- MgCo2B2 (magnesium cobalt boride) (space group I4/mmm, No. 139): the RPA on formation and cohesion (on PBEsol's orbitals) (remark: from ferromagnetic hcp Co) ΔE_f^RPA -0.24 eV atom⁻¹
- intermetallic Sr3Pt (space group I4/mcm, No. 140): DFT-PBE magnetization M 0.00 Bohr magnetons per atom
- ZnO (space group F-43m), +2% uniaxial strain along [001]: DFT-PBEsol calculated smallest valence-to-conduction band gap at the same k-point 0.588 eV [experiment: unstrained ZnO (zinc blende, F-43m): band gap = 3.27 eV]
- Na3VO4 (sodium vanadium oxide) (space group Pmn2_1, No. 31): r2SCAN+rVV10 ε(0) 4.9
- MoAlB MAB phase (space group Cmcm): r2SCAN+rVV10 crystallographic density D_x 6.43 g/cm³, formation energy with respect to competing phases -44 meV per atom, E_coh per atom 5.83 eV atom⁻¹, DOS(E_F) 0.22 per eV per atom [experiment: density = 6.373 g/cm³]
- wurtzite InN (space group P6_3mc, No. 186): PET-OMat-S (machine-learned potential) volume per atom 16.1 Å3/atom [experiment: volume = 15.39 Å³/atom (diffraction)]
- NaTa(BO3)2 (space group R-3, No. 148): DFT (r2SCAN) formation enthalpy -2.74 eV atom⁻¹
- NaCu4Si2 (sodium copper silicide) (space group R-3m, No. 166): r2SCAN+rVV10 crystallographic density D_x 5.19 g/cm³, formation energy with respect to competing phases 105 meV per atom, E_coh per atom 3.87 eV atom⁻¹, DOS(E_F) 0.48 per eV per atom